Within HSE06, As on N's site next to Mg on Ga's site in wurtzite GaN in P63mc (remark: As_N–Mg_Ga can rearrange into a lower defect) is found to have a metastable (1+/2+) defect level above the top of the valence band of 0.29 eV, a metastable (1+/2+) defect level below the bottom of the conduction band of 2.91 eV, a metastable (0/1+) defect level above the top of the valence band of 0.43 eV and a metastable (0/1+) defect level below the bottom of the conduction band of 2.76 eV.

AgCs₂F₆Pd in Fm3̄m was studied in r2SCAN, where its Bader partial charge averaged over Cs sites equals 0.92 e, its Bader partial charge averaged over Ag sites equals 0.97 e, its Bader partial charge averaged over Pd sites equals 1.46 e and its Bader partial charge averaged over F sites equals -0.71 e.

TbRhGe2 in Immm was studied in r2SCAN, where its color coordinate L* equals 74, its CIE a* equals -1, its yellowness (b*) equals 0.00 and its CIELAB chroma C* equals 1.

PtS₃Sn in Pnma was studied in r2SCAN+rVV10, where its Pugh's ductility index (B/G) equals 1.70, its longitudinal speed of sound equals 3.30 km/s, its speed of sound (transverse waves) equals 1.89 km/s, its mean acoustic wave velocity equals 2.10 km/s, its Debye temperature θD equals 228 K and its κ_min equals 0.52 W/(m·K).

wurtzite OZn in P6₃mc (+3% shear strain between [0001] and [11-20]) was studied in r2SCAN, where its κl,avg (300 K) equals 46.76 W/(m·K), its phonon thermal conductivity perpendicular to the c-axis at 300 K equals 44.70 W/(m·K), its lattice thermal conductivity parallel to c (300 K) equals 50.88 W/(m·K) and its isotropic average of the lattice thermal conductivity tensor at 300 K in the absence of isotopic disorder equals 51.90 W/(m·K). When unstrained OZn (P63mc) is measured, the thermal conductivity is 60 W/(m K) (300 K) and the thermal conductivity is 54 W/(m K) (single crystal, along c, 300 K). When unstrained OZn (wurtzite, P63mc) is measured, the thermal conductivity is 60 W/(m K) (in the basal plane).

The (100) face of Al₂Rh₂Sr in P4/nmm (4.3 Å film) was studied in PBEsol, where its workfunction equals 2.76 eV.

Within r2SCAN+rVV10, AgAu₄Ba₂Sb₃ in P4̄m2 is found to have a formation energy from the elements of -0.63 eV atom⁻¹.

MgNbB4 in Immm was studied in r2SCAN, where its maximum ρλ over the transport axes equals 22.8 ×10⁻¹⁶ Ω m².

Within r2SCAN, the (110) surface of KH2PO4 in Fdd2 (ending in H over HO2) is found to have a displacement of surface hydrogen atoms away from the middle of the slab of -0.07 angstrom.

CaO₃Pt in R3̄ was studied in r2SCAN, where its O quadrupolar coupling magnitude equals 8.20 MHz and its maximum oxygen nuclear quadrupole resonance (NQR) frequency equals 2.31 MHz.

AgHfMgSc in P4mm was studied in r2SCAN, where its reflectivity at 450 nm equals 62 %, its reflectivity at 550 nm equals 55 %, its reflectivity at 633 nm equals 66 % and its reflectivity at 650 nm equals 66 %.

TaN2 in Cmcm was studied in r2SCAN, where its net magnetization equals 0.00 μ_B/atom.

Ca2YMg2 in Cmmm was studied in r2SCAN, where its volume-normalized absorption cross section of a small nanosphere in water (400–700 nm) equals 33 μm²/μm³ and its volume-normalized absorption cross section of a small nanosphere in water (700–1350 nm) equals 6.9 μm²/μm³.

Within r2SCAN+U, CaO₆V₃ in P4₂/nmc is found to have a saturation magnetisation μ_0M_s of 0.56 T and a P(EF) of 100 %.

Within r2SCAN, the Zn–Zn complex (Zn_Ga–Zn_Ga) in ZB AsGa is found to have a binding energy for (Zn_Ga–Zn_Ga)′′ from Zn_Ga′ + Zn_Ga′ (energy cost of separating the pair) of -0.29 eV.

Within r2SCAN+rVV10, Cl₈PbTl₆ in R3̄ is found to have an in-plane electron effective mass m*ab of 1.7 m_0 and a me* along c of 0.80 m_0.

Within PET-OMat-S (machine-learned potential), Ca₄Ga₂Ni₃Pt in Cm is found to have a volume per atom of 20.1 Å^3/atom.

As₄Ba₄Hf in P4₂/nmc was studied in r2SCAN+rVV10, where its electron density-of-states effective mass equals 0.92 m_0, its conduction-band effective DOS at 300 K equals 2.2e+19 cm^-3, its spacing of the two lowest CBs equals 0.15 eV, its effective mass (holes) equals 0.84 m_0, its valence band DOS mass equals 1.5 m_0 and its VB effective density of states at 300 K equals 4.6e+19 cm^-3.

WSe2 in P-6m2 was studied in r2SCAN and r2SCAN+rVV10, where its largest electro-optic tensor element rij equals 0.15 pm/V, its largest EO figure of merit n³r equals 7.60 pm/V and its largest electro-optic n³r normalised to the permittivity along the field equals 0.55 pm/V.

bilayer TaFeTe4 was studied in r2SCAN+rVV10 (remark: this method failed a lab check: work of separation), where its interlayer separation energy equals 0.362 J/m2.

Within PBEsol, AlB₂Fe₂ MAB phase is found to have a minority-spin electron-phonon coupling constant λ of 0.84 and a spin-resolved λtr for the minority channel of 0.95.

Within r2SCAN, rock-salt LiCl in Fm-3m is found to have a volume per atom of 16.7 Å^3/atom. In the lab, LiCl (Fm-3m) shows a volume of 17.00 Å³/atom (diffraction).

Ba₃Fe₂O₇ in I4/mmm was studied in r2SCAN+U, where its Ba 5p orbital occupancy per atom equals 5.9, its centroid of the occupied Ba 5p PDOS (EF = 0) equals -10.60 eV, its Fe 3d orbital occupancy per atom equals 5.7, its centroid of the occupied Fe 3d PDOS (EF = 0) equals -5.89 eV, its O 2p orbital occupancy per atom equals 5.2 and its centroid of the occupied O 2p PDOS (EF = 0) equals -2.16 eV.

NaSe₆U₂ in Immm was studied in r2SCAN+rVV10, where its U 6d orbital occupancy per atom equals 2.5, its U 5f orbital occupancy per atom equals 2.9, its centroid of the occupied U 5f PDOS (EF = 0) equals -0.97 eV, its Se 4p orbital occupancy per atom equals 4.3 and its centroid of the occupied Se 4p PDOS (EF = 0) equals -2.85 eV.

BaIPb in R3̄m (+3% uniaxial strain along [11-20], other dimensions held) was studied in r2SCAN+D3(BJ), where its calculated band gap equals 0.00 eV.

Within r2SCAN, RhRuSn₄ in I4/mcm is found to have a maximum ρλ over the transport axes of 24.8 ×10⁻¹⁶ Ω m².

Within vdW-DF2, a Cu dopant on a Zn site in OTi₃Zn₂ in P4₁32 (1 in 8) is found to have a D(E) averaged from about 0.4 eV below to about 0.4 eV above EF of 0.894 states/eV per atom.

AlIn₂Y₂ in C2/m was studied in r2SCAN, where its Y 4d PDOS at EF (states/eV/Y atom) equals 1.04, its In 5s PDOS at EF (states/eV/In atom) equals 0.026, its In 5p PDOS at EF (states/eV/In atom) equals 0.30 and its Al 3p PDOS at EF (states/eV/Al atom) equals 0.23.

AsBi₂Ga₃ in Cmc2₁ was studied in PET-OMat-S (machine-learned potential), where its volume per atom equals 30.2 Å^3/atom.

Within r2SCAN+rVV10 with HSE06 band edges, P6/mmm LaGa2(0001) on Fm-3m BaF2(111), fit 2 (remark: this method failed a lab check: a barrier's change between two metals on one substrate) is found to have a φBn of 0.990 eV and a φBp of 7.84 eV.

A Hg dopant on an Au site in AuInNi₄ in F4̄3m (1 in 4) was studied in r2SCAN (remark: not the ground state; doubtful), where its D(E) averaged from about 0.4 eV below to about 0.4 eV above EF equals 1.013 states/eV per atom.

CaCu₄Zn₂ in I4/mmm was studied in PBEsol, where its volume per atom equals 14.3 Å^3/atom.